HSE06 predicts that Rb2TeO2F4 (101) (space group I4/m, tetragonal) (d_slab = 10.2 Å) has a theoretical Eg (direct) of 5.468 eV.

HSE06 gives Au5ScS4 (space group P-1, triclinic) a theoretical Eg (direct) of 1.210 eV.

HSE06 gives In2Ga2BN5 (space group I-4m2) a theoretical Eg (direct) of 1.916 eV and a harmonic mean of the directional hole effective masses of 0.380 m_0.

GW (G0W0 from HSE06) predicts that GeSi5 (space group C222, orthorhombic) ((001) biaxial strain, ε∥ = +3%, ε⊥ = 0) has a theoretical Eg (direct) of 1.101 eV.

HSE06+D3 predicts that SeS (selenium monosulfide) (space group P1, triclinic) (+1.5% biaxial strain parallel to (010)) has a theoretical Eg (direct) of 2.843 eV, a strain energy per atom of 2.013 meV/atom and a direction-averaged in-plane stress σip (positive for tension) of 0.796 GPa.

In experiments on MoO3 (orthorhombic alpha-MoO3, Pnma), the smallest direct gap is 3.2 eV (nanostructure, diffuse reflectance spectroscopy). r2SCAN+rVV10 gives α-molybdenum(VI) oxide (+1.6% biaxial strain parallel to (010)) a theoretical Eg (direct) of 3.302 eV.

HSE06 gives GaVO4 (space group C2/m) (on the lattice of AlVO4) a theoretical Eg (direct) of 3.905 eV.

GLLB-SC predicts that GaAl5P6 (space group P31m, trigonal) ([11-20] axis strained uniaxially by +1%) has a theoretical Eg (direct) of 3.280 eV.

r2SCAN0 gives ordered AlP0.5As0.5 (space group P-4m2, tetragonal) (-3% biaxial strain parallel to (110)) a theoretical Eg (direct) of 2.778 eV.

Measurements on BaS3 (P-421m) find an optical gap of 2.6 eV (give or take 0.1, at room temperature, from a Tauc plot of transmittance, on a polycrystalline film). HSE06 predicts that the (100) facet of BaS3 (barium trisulfide) (space group Aea2, orthorhombic) (d_slab = 3.4 Å) has a theoretical Eg (direct) of 2.111 eV.

HSE06 gives Sr2Ca2Bi2Se (space group I4/mmm, tetragonal) (at 1 gigapascals) a theoretical Eg (direct) of 0.971 eV.

Measurements on unstrained TeO2 (Pbca) find an optical gap of 3.7 eV (optical absorption). mBJ gives beta-TeO2 (space group Pbca) (-1.5% biaxial strain in the (001) plane) a theoretical Eg (direct) of 3.265 eV.

LDA gives GeBr3 (space group R-3) a theoretical Eg (direct) of 2.530 eV.

BEEF-vdW gives GeI3 (space group R-3, rhombohedral) (in the GeBr3 lattice) a theoretical Eg (direct) of 1.807 eV.

PBEsol predicts that CsNa2CdF5 (space group Immm, orthorhombic) has a theoretical Eg (direct) of 4.298 eV.

AM05 predicts that Zn8S5Se2Te (space group P3m1) (+0.75% biaxial strain in the (0001) plane) has a theoretical Eg (direct) of 0.244 eV.

evGW@r2SCAN gives CuCd2GaSe4 (space group Pmn21) a theoretical Eg (direct) of 0.990 eV and a median of the energy distribution of optical transitions of 5.394 eV.

TASK gives Si2H7NS (space group Cc) (+1.5% biaxial strain in the (001) plane, other dimensions held) a theoretical Eg (direct) of 4.298 eV.

HSE06+D3(BJ) gives InSbS (space group C2/m, monoclinic) a theoretical Eg (direct) of 1.611 eV and a harmonic mean of the directional hole effective masses of 0.437 m_0.

HSE06 predicts that SrAl2Te4 (space group I422, tetragonal) has a theoretical Eg (direct) of 2.332 eV.

r2SCAN+rVV10 gives Cd3GeI8 (space group R-3m, rhombohedral) ((0001) biaxial strain, ε∥ = +1%, ε⊥ = 0) a theoretical Eg (direct) of 2.611 eV.

Measurements on CsK2Sb (Fm-3m) find a band gap of 1.0 eV (cubic, p-type photocathode). AM05 predicts that cubic potassium cesium antimonide has a theoretical Eg (direct) of 0.947 eV.

HSE06 predicts that Ca2LaTaO6 (space group R-3, rhombohedral) has a theoretical Eg (direct) of 5.597 eV.

HSE06 predicts that K2InF5 (space group P4/mmm) has a theoretical Eg (direct) of 6.777 eV.